According to DFT (r2SCAN), PdP4 (P21/c) has an interband ε2 (0.5 eV) of 31, an interband ε2 (0.75 eV) of 23, an interband ε2 (1 eV) of 19, an interband ε2 (1.25 eV) of 14, an interband ε2 (1.5 eV) of 9.9 and an interband ε2 (2 eV) of 7.5.

At the TM level, CoGaAl (P42/mmc) (+3% uniaxial strain along [001]) shows a volume of 14.6 Å³ per atom.

According to LDA (VWN), CsNa2SbO4 (I-42m) has a calculated smallest direct gap of 2.439 eV.

According to r²SCANh, RbInBiH (P3m1) (on the lattice of CsInBiH) (remark: doubtful) has a calculated smallest direct gap of 0.519 eV.

According to hybrid DFT (HSE06), Hf2NSe (R3m) has a density of states within about 0.2 eV of the Fermi level of 0.477 states/eV per atom and a mean Fermi velocity of 5.436 10⁵ m/s.

According to r²SCAN+rVV10 with HSE06 band edges, monoclinic TaSb2(001) on a tetragonal Ba2ZnN2(110) substrate (remark: this method failed a lab check: a barrier's change between two metals on one substrate) has an electron barrier of -0.03 eV and a hole barrier of 1.22 eV.

At the DFT (r2SCAN) level, Au5Zn6Ga (Cmmm) shows a unscreened plasma energy of free electrons of 7.54 eV, a least unscreened plasma energy over polarisations of 7.20 eV, a lowest plasmon of 11.71 eV, a plasmonic quality −ε1/ε2 at 633 nm of 1.0, a sunlight absorbed by an opaque piece of 18 % and a daylight through a 10 nm film of 19 %.

According to HSE06+D3, CaIn2SbAs (P-3m1) has a volume of 27.9 Å³ per atom.

According to vdW-DF2, Cs2AuBr (R-3m) has a bulk modulus of 11 GPa.

At the r²SCAN with HSE06 band edges level, a hydrogen interstitial in Zn2GeSiN4 (P21) shows a transition level above valence band (+1/-1) of 3.34 eV and a transition level below conduction band (+1/-1) of 0.82 eV.

According to DFT (r2SCAN), Ti3Si (P63/mmc) has a nearest neighbours (Ti–Ti) of 2.73 Å and a nearest neighbours (Ti–Si) of 2.75 Å.

At the DFT (r2SCAN) level, CdSiN2 (I-42d) (remark: signs depend on the cell's orientation) shows an electrons' part of the Pockels coefficient (r63) of -0.53 pm/V and an electrons' part of the Pockels coefficient (r41) of -0.56 pm/V.

At the DFT (r2SCAN) level, RbSnF5 (C2/c) shows an electrons per atom (filled shells, Rb 4p) of 6.0, a band centre from the valence band top (filled shells, Rb 4p) of -6.07 eV, an electrons per atom (filled shells, Sn 5s) of 0.5, a band centre from the valence band top (filled shells, Sn 5s) of -5.24 eV, an electrons per atom (filled shells, Sn 5p) of 0.6 and a band centre from the valence band top (filled shells, Sn 5p) of -2.78 eV.

At the DFT (PBEsol) level, InGa3PSb3 (Amm2) (+1.5% biaxial strain in the (100) plane) shows a reflectance at 589 nm of 42.97 %, a refractive index at 589 nm of 4.132, a refractive index at 193 nm of 0.747 and an extinction coefficient at 193 nm of 2.216.

At the DFT (r2SCAN) level, Sr2NiAuIn4 (Amm2) shows an electrons per atom (filled shells, Ni 3d) of 9.0, a band centre from the Fermi level (filled shells, Ni 3d) of -1.48 eV, an electrons per atom (filled shells, Au 5d) of 9.6, a band centre from the Fermi level (filled shells, Au 5d) of -5.13 eV, an electrons per atom (filled shells, In 5s) of 1.3 and a band centre from the Fermi level (filled shells, In 5s) of -5.50 eV.

At the DFT (r2SCAN) level, indium replacing tin in Ti5Ga2Sn (Fmmm) (1 in 4) shows a lattice constant a of 9.730 Å, a lattice constant b of 9.746 Å, a lattice constant c of 11.60 Å, a mean distance from the doped site to its 10 nearest neighbours of 2.856 Å and a change in volume per atom of 0.090 %.

According to DFT (r2SCAN), Sr2Fe2OS2F2 (I4/mmm) has an electron density of states mass of 11 m_e, an effective density of conduction states at 300 K of 8.9e+20 per cm³, a distance to the next conduction band of its spin of 0.58 eV, a hole mass of 5.2 m_e, a hole density of states mass of 6.4 m_e and an effective density of valence states at 300 K of 4e+20 per cm³.

At the r²SCAN+rVV10 with HSE06 band edges level, a film of cubic ZnS(110) on cubic Cu2O(110) (remark: this method missed its lab check) shows a valence offset (film less substrate) of -1.18 eV and a conduction offset (film less substrate) of 0.27 eV.

According to DFT (r2SCAN), ZrRu6P4 (P-6m2) has an elastic constant (C11) of 439 GPa, an elastic constant (C12) of 178 GPa, an elastic constant (C13) of 185 GPa, an elastic constant (C33) of 397 GPa and an elastic constant (C44) of 85.0 GPa.

According to DFT (r2SCAN), PtHg2 (P4/mmm) has a permittivity at 633 nm (ε1) of -3.5 and a permittivity at 633 nm (ε2) of 10.

In the lab, P2Te2O9 (Cc) shows a volume of 13.21 Å³/atom (298 K, diffraction). At the DFT (r2SCAN) level, P2Te2O9 (Cc) shows a volume of 13.2 Å³ per atom.

According to hybrid DFT (HSE06), Fe6BSiGe (P-6) has a calculated band gap of 0.00 eV.

According to DFT (r2SCAN), Y3ScC2Te2 (P3m1) has an energy of formation of -1.06 eV per atom.

At the hybrid DFT (HSE06) level, a calcium interstitial in glassy SiO (atomic ratio Si:O = 33.3:66.7) (mean over sites) (remark: this method failed its lab check; a learned potential made the glass; HSE06 spreads holes too much in silica; only 2 of 6 sites gave a value) shows an effective correlation energy U (charge +1) of -0.61 eV.